rev-vdW-DF2 run on α-molybdenum(IV) telluride finished: computed largest spacing between adjacent energy levels near the Fermi level = 0.698 eV, computed gap between the highest occupied and lowest unoccupied levels = 0.698 eV [experimental value: band gap 1.0 eV (2H)]
r2SCAN+rVV10 run on Cd2OBr2 [P-3m1], (0001) surface finished: surface energy σ = 0.13 J/m^2
r2SCAN+rVV10 run on Cs2GeV2O8 [P-3] finished: net spin moment = 0.00 μ_B/atom
r2SCAN run on InNb3O6 [Immm] finished: ρ = 6.46 g/cm3, formation energy ΔE_cp relative to the most competing phases = 127 meV per atom, cohesive energy = 6.26 eV per atom, electronic DOS g(E_F) = 0.22 per eV per atom
r2SCAN+rVV10 run on Ge2S3 [C2/c] finished: atomic volume = 21.9 A^3/atom
PBEsol run on Ag2CuTi [P3m1] finished: minimum optical phonon frequency ω_min at the Γ point (imaginary modes negative) = 55.06 1/cm
EAM (force field) run on fluorite-type platinum dialuminide [Fm-3m] finished: atomic volume = 16.9 A^3/atom [experimental value: volume 17.20 Å³/atom (diffraction)]
r2SCAN run on Cu2O [Pn-3m] finished: atomic volume = 12.9 A^3/atom [experimental value: volume 12.96 Å³/atom (diffraction)]
PBE run on SrPd2Ge2 [I4/mmm] finished: heat of formation = -0.71 eV per atom
r2SCAN run on monoclinic molybdenum(IV) oxide [P21/c], substrate: sapphire(0001) finished: ε_misfit (best simple match on α-Al₂O₃(0001)) = 13.8 %, MCIA on α-Al₂O₃(0001) (mismatch ≤ 2%) = 235 Å²
LDA run on Ga2AsN [P-4m2] finished: atomic volume = 16.3 A^3/atom
HSE06 run on Li2SnTe2 [P-3m1] finished: computed VBM–CBM gap = 1.15 eV
PET-OMat-S (machine-learned potential) run on disodium telluride (Na2Te) [Fm-3m], -0.8% (001) biaxial strain finished: average lattice thermal conductivity at 300 K = 3.073 W/mK, in-plane (⊥ c) lattice thermal conductivity at 300 K = 3.032 W/mK, lattice thermal conductivity in the c direction at 300 K = 3.156 W/mK, Tr(κ_L)/3 at 300 K with zero isotopic mass variance = 3.098 W/mK
r2SCAN+rVV10 run on (H3O)H2OF [P21/m] finished: net spin moment = 0.00 μ_B/atom
HSE06 run on aluminium monosulfide (AlS) [P63/mmc] finished: computed VBM–CBM gap = 2.14 eV
PBE run on TiMoN2 [Imm2], -2.4% (001) biaxial strain finished: elastic strain energy = 29.40 meV per atom, mean in-plane normal stress in the tension-positive convention = -20.47 GPa
r2SCAN run on LaThTaO6 [P321] finished: maximum electromechanical coupling coefficient k_t² = 1.5 %, largest e_33 over all crystal orientations = 0.75 C/m², maximum effective transverse piezoelectric coefficient e31,f = 1.47 C/m², largest ratio of the squared effective piezoelectric coefficient e31,f to the absolute permittivity = 9.9 GPa, piezoelectric d coefficient for hydrostatic loading = 0.0 pC/N
r2SCAN run on BaCaAuBi [P4/nmm] finished: computed minimum direct band gap = 0.84 eV
HSE06@PBE run on magnesium germanium nitride (MgGeN2) [R3m], (11-20) face, 9.6 Å thick finished: computed lowest direct band-gap energy E_dir = 1.932 eV [experimental value: MgGeN2 (Pna21): band gap 4.28 eV (film, optical transmittance)]
MACE-MPA-0 (machine-learned potential) run on ZrWN [P3m1] finished: K_0 = 197 GPa
r2SCAN+rVV10 run on Zr2CI2 [P-3m1] finished: ρ = 6.49 g/cm3, formation energy ΔE_cp relative to the most competing phases = -1 meV per atom, cohesive energy = 5.59 eV per atom, electronic DOS g(E_F) = 0.15 per eV per atom
B3LYP run on 2H-germanium carbide finished: computed lowest direct band-gap energy E_dir = 4.737 eV
HSE06+D3 run on CuHgSeI [Pmma] finished: computed minimum direct band gap = 1.87 eV, ρ = 7.17 g/cm3, formation energy ΔE_cp relative to the most competing phases = 13 meV per atom
r2SCAN+rVV10 run on SrUF6 [P42/m] finished: K_0 = 52 GPa
PBEsol run on WAl12 [Im-3], (001) face, 11.4 Å thick (remark: doubtful: it includes the strain energy of another functional's geometry) finished: surface energy σ = 1.44 J/m^2
r2SCAN run on Ti6MoGe [R-3m] finished: maximum local magnetic moment = 0.75 μB, J_s = 0.45 T, unsigned degree of spin polarisation at E_F = 13 %, ferromagnetic stabilization energy relative to the lowest competing magnetic order = 8 meV per magnetic atom
r2SCAN run on TlNbSe2 [P-6m2] finished: K_0 = 61 GPa
PET-OMAD-S (machine-learned potential) run on YAlN2 [P3m1] finished: atomic volume = 14.1 A^3/atom
G0W0@r2SCAN run on monazite-type bismuth(III) phosphate finished: computed E_g (G0W0) = 6.06 eV [experimental value: band gap 4.49 eV (powder, diffuse reflectance)]
r2SCAN run on Ac2IrHg [Fm-3m] finished: ρ = 12.28 g/cm3, formation energy ΔE_cp relative to the most competing phases = 191 meV per atom, cohesive energy = 4.15 eV per atom, electronic DOS g(E_F) = 0.62 per eV per atom
GW (G0W0@PBE) run on rock-salt MgS [Fm-3m], at 15 GPa finished: computed VBM–CBM gap = 4.65 eV
r2SCAN run on Li4OsNbO7 [P1] finished: ρ = 5.27 g/cm3, formation energy ΔE_cp relative to the most competing phases = 49 meV per atom, cohesive energy = 5.29 eV per atom